Simulation summary

| compound | space group | system | method | result | expt. |
|---|---|---|---|---|---|
| MgTi(BO3)2 | R-3 | temperature: 300 | r²SCAN+U | largest principal value of the r2SCAN+U BTE lattice thermal conductivity tensor at 300 K 15.35 W m-1 K-1; r2SCAN+U BTE mean phonon thermal conductivity at 300 K neglecting phonon-isotope scattering 13.99 W m-1 K-1; four-phonon contribution to the total scattering rate of heat-carrying phonons at 300 K (BTE, r2SCAN+U) 4.7 %; r2SCAN+U BTE phonon MFP at 50% thermal conductivity accumulation at 300 K 25.5 nm; r2SCAN+U phonon thermal conductivity in the a direction at 300 K from Boltzmann transport theory 15.35 W m-1 K-1; lattice thermal conductivity along the b axis at 300 K (BTE, r2SCAN+U) 15.35 W m-1 K-1 | - |
| AgBiZnO4 | Imma | - | HSE06 with spin–orbit coupling | intrinsic Seebeck coefficient along the a axis at 300 K -476 μV/K; intrinsic Seebeck coefficient along the a axis at 600 K -251 μV/K; intrinsic Seebeck coefficient along the a axis at 900 K -185 μV/K; Seebeck coefficient S_b of the undoped material at 300 K -498 μV/K; Seebeck coefficient S_b of the undoped material at 600 K -256 μV/K; Seebeck coefficient S_b of the undoped material at 900 K -190 μV/K | - |
| ZnFe2F6 | P21/c | - | r²SCAN+U | AFM ordering temperature (T_N) 18 K; T_MF 32 K; Weiss temperature θ_W -31 K; width of the magnon spectrum 4.3 meV; spin-wave velocity along the fastest direction 1.8 km s⁻¹; magnon velocity (minimum) 0.40 km s⁻¹ | - |
| Y2ScCuAl3Ge2 | Amm2 | - | r2SCAN | elastic modulus c11 176 GPa; elastic modulus c12 69.1 GPa; elastic modulus c13 51.3 GPa; elastic modulus c22 132 GPa; elastic modulus c23 62.9 GPa; elastic modulus c33 159 GPa | - |
| Ba2NiPt6P | R-3m | - | r2SCAN | worst-axis ρ_0λ 57.0 ×10⁻¹⁶ Ω m²; spin polarization of the current 9 % | - |
| Sr4Se3S | P4/mmm | N_Se defect, 2g site at (0, 0, 0.25), under growth conditions most favorable to the defect | r²SCAN+rVV10 with HSE06 band edges | formation energy with the Fermi level at midgap 1.49 eV | - |
| C14H20N2O2S | P-1 | - | r²SCAN+rVV10 | C–H nearest-neighbor distance 1.08 Å; C–C nearest-neighbor distance 1.33 Å; O–S nearest-neighbor distance 1.45 Å; N–N nearest-neighbor distance 1.46 Å | - |
| vacancy-ordered double perovskite Cs2TeCl6 | Fm-3m | - | HSE06@PBE | theoretical band gap 3.46 eV | optical gap 3.15 eV (powder, 300 K, UV-vis absorption) |